Simulation summary

crystal	symmetry	system	method	calculated band gap [eV]	expt.
orthorhombic Y3RuN	Cmcm	-	r2SCAN meta-GGA	0.00	-
(NO2)RhF6	P2/m	-	r²SCAN+rVV10	0.33	-
monoclinic YNbO4	P2/c	-	HSE06 hybrid DFT	4.98	YNbO4 (C2/c): optical gap 4.3 eV (luminescence excitation spectrum)
rutile-type CaBr2	-	-	HSE06 hybrid DFT	5.71	-
orthorhombic Mg3Au3Ga8	Immm	-	r2SCAN meta-GGA	0.00	-
monoclinic CuNb3O8	P21/c	on the r2SCAN structure	DD-RSH-CAM with spin-orbit coupling	2.51	band gap 1.27 eV (powder, optical absorption edge)
tetragonal BaTe3	P-421m	-	r2SCAN meta-GGA	1.11	-
Pt2NiCu3	-	(001) film, about 11 Å thick (on the ordered crystal's own axes)	PBEsol+DMFT	0.00	-
tetragonal GaVO4	I-4	-	HSE06 hybrid DFT	5.01	-
tetragonal GeNbO4	I41md	-	r2SCAN meta-GGA	1.05	-
monoclinic Ac(SeO4)Cl	C2/m	-	r2SCAN meta-GGA	3.97	-
monoclinic KLiNbBr6	C2/c	-	HSE06 hybrid DFT	1.46	-